crystal & symmetry & theory & remark & ΔH_f [eV atom⁻¹] & expt. \\
\hline
C12H10Br3N2Sb & P-1 & r2SCAN+rVV10 & - & -0.09 & - \\
Mg2VSe4F & Pm, no. 6 & r2SCAN+rVV10 & - & -1.49 & - \\
Sb2S5 & P21, no. 4 & r2SCAN+rVV10 & - & -0.15 & - \\
ordered GaAs0.8P0.2 & P-4m2, no. 115 & r2SCAN+rVV10 & - & -0.45 & - \\
Zr2P2TeSe & Imm2, no. 44 & MS2 & doubtful: it includes the strain energy of another functional's geometry & -1.09 & - \\
YW4B & P6/mmm, no. 191 & DFT-r2SCAN & - & 0.14 & - \\
Ca2CuSi & Fm-3m, no. 225 & DFT-PBEsol & - & -0.23 & - \\
Na2InAlS4 & I-4 & PET-OMAD-S (machine-learned potential) & - & -1.04 & - \\
Rb3Sb2Br9 & P-3m1, no. 164 & r2SCAN+D3 & - & -1.28 & - \\
Fe7Co & Fm-3m, no. 225 & DFT-r2SCAN & - & 0.09 & - \\
Na2CdSe2 & P3m1 & SOGGA & - & -0.79 & - \\
Sr2CaWO6 & P21/c, no. 14 & r2SCAN0 & - & -3.03 & - \\
LiMgVO4 & Cmcm & HSE06+D3 & - & -2.62 & - \\
LuRhO3 & Pnma & DFT-r2SCAN & - & -2.41 & formation enthalpy = -2.45 eV per atom (at 298 K, by a solid-electrolyte electrochemical cell) \\
RbMnZnAs2 & P42/mmc, no. 131 & DFT-r2SCAN & - & -0.55 & - \\
C8H18O12U & P-1, no. 2 & r2SCAN+rVV10 & - & -0.99 & - \\